Computed values

At the MACE-MPA-0 (machine-learned potential) level, SnPdAu2 (P-6m2) shows a lowest optical phonon at the zone centre (negative if imaginary) of 67.57 cm⁻¹.

According to r2SCAN+rVV10, AgK2As (Cmcm) has a formation energy of -0.49 eV/atom.

According to r2SCAN+rVV10, CaBaNI (R3m) has a net magnetic moment of 0.00 μB/atom.

At the PBE level, PtGd (Fm-3m) shows a formation energy of -1.09 eV/atom. As measured, PtGd (Pnma) has a formation enthalpy of -1.133 eV/atom (powder, direct synthesis calorimetry).

According to r2SCAN, Zn2Mg2Sr (I4/mmm) has a phonon-limited resistivity at 300 K of 10.4 μΩ cm.

At the r2SCAN+rVV10 level, CuRbSb2Te4 (Cmcm) shows a shear modulus of 14 GPa and a Young's modulus of 36 GPa.

At the r2SCAN+D4 level, CuAlTe2 (P-4m2) shows a net magnetic moment of 0.00 μB/atom.

According to r2SCAN, PtSbAs (P2_13) has a density of 10.61 g/cm³, an energy above competing phases of 19 meV/atom and a cohesive energy of 4.24 eV/atom.

According to r2SCAN+rVV10, vacancy-ordered double perovskite PdCs2Br6 has a change of the mean refractive index with pressure of 126.14 10⁻³ per GPa, a largest stress-optic coefficient of 85.9 per TPa, a largest acousto-optic figure of merit for longitudinal sound of 541.02 10⁻¹⁵ s³/kg and a largest Brillouin figure n⁷p²/ρv of 2471.6 10⁻⁹ m² s/kg.

At the PBEsol level, NbW2CN2 (P3m1) shows a formation energy of -0.57 eV/atom.

According to r2SCAN, InPt2Th2 (Cmmm) has a formation energy of -1.12 eV/atom.

According to r2SCAN with independent particles and HSE06's gap, at long wavelengths, Na4Sn4C6O12F6 (P-1) has a long-wave birefringence by independent particles of 0.314 and a long-wave refractive index by independent particles of 1.78.

At the PBEsol level, D022 Ga3Nb (+1.5% equibiaxial strain in (001), other strain components zero) shows a phonon-limited resistivity at 300 K of 26.6 μΩ cm.

At the PBE level, Ag2Te (P2_12_12_1) shows a volume of 23.8 Å³/atom. When Ag2Te (P21/c) is measured, the volume is 22.58 Å³/atom (295 K, diffraction).

At the r2SCAN+rVV10 level, In3Ta3O6(BO3)2 (P-62m) shows a theoretical Kane energy of the transition across the least direct gap of 0.00 eV.

According to r2SCAN+rVV10, Sc3Pd2Rb3Se10 (C2/m) (non-spin-polarized) has a density of 4.56 g/cm³ and a cohesive energy of 4.14 eV/atom.

According to r2SCAN, W4V (I4/m) has a net magnetic moment of 0.00 μB/atom.

At the PBEsol+D3 level, berndtite (SnS2) (P-3m1) (uniaxial strain ∥ [1-100]: -2.25%, transverse dimensions constant) shows an energy relative to the unstrained cell of 4.728 meV/atom and a uniaxial stress, positive in tension of -3.191 GPa.

According to optB88-vdW, a sheet of HfNCl (Pmmn) (1 layer) has a cleavage energy of 0.29 J/m2.

At the r2SCAN+rVV10 level, V3Ni4Sb4 (I-42m) shows a density of 7.51 g/cm³, an energy above competing phases of 35 meV/atom, a cohesive energy of 4.39 eV/atom and a states at Fermi level of 0.61 per eV per atom.

At the r2SCAN+rVV10 level, CrLiS2 (I4_1/amd) shows a largest atomic moment of 2.73 μB, a magnetisation of 0.00 T and a lead of parallel spins over the best other order of -13 meV per magnetic atom. Experiment gives CrLiS2 (phase not stated) an ordered moment of 2.26 μB (for Cr, 4.2 K).

At the PBEsol level, SrAu4Cd2 (I4/mmm) shows a mean linear thermal expansion at 300 K in the full quasi-harmonic approximation by PBEsol of 22.6 10⁻⁶/K, a share of the other modes' expansion at 300 K that stiffening modes cancel, by PBEsol of 0.0 % and a mismatch with 21 × 10⁻⁶/K of the mean linear thermal expansion at 300 K by PBEsol of 2.0 10⁻⁶/K.

At the PBE level, Pd2CsF5 (Imma) shows a density of 5.00 g/cm³, an energy above competing phases of 0 meV/atom and a cohesive energy of 3.37 eV/atom.

According to r2SCAN, Li9Cu5Si5 (I-4) has a width of the clear window above the lowest plasmon of 0.38 eV, a width of the hyperbolic range of photon energy of 0.00 eV, a chroma C* of 77, a lightness L* of 92, a redness a* of -14 and a yellowness b* of 76.

At the optB88-vdW level, Cu2MoTi (P4mm) shows a theoretical band gap of 0.00 eV.

According to r2SCAN+SOC, SnIn2Au (P-6m2) (using the AuAg2Sn cell parameters) has a theoretical band gap of 0.00 eV.

At the PBE level, GaAl2N3 (P3m1) (-1% biaxial strain in the (0001) plane) shows an energy relative to the unstrained cell of 3.451 meV/atom and a mean in-plane stress, positive in tension of -4.755 GPa.

According to HSE06, CsCN (Pmmn) has a theoretical band gap of 6.45 eV.

At the DD-RSH-CAM with spin-orbit coupling level, AgTlI2 (I4/mcm) shows a theoretical band gap of 2.05 eV.

According to PBEsol, AlBAs2 (R3m) (5 GPa) (remark: without LO-TO splitting) has a highest zone-center phonon frequency of 658 cm-1.

At the HSE06 level, KBrF4 (I4/mcm) shows a net magnetic moment of 0.00 μB/atom.

According to r2SCAN+rVV10, RhMgLu2 (Fm-3m) has a formation energy of -0.43 eV/atom.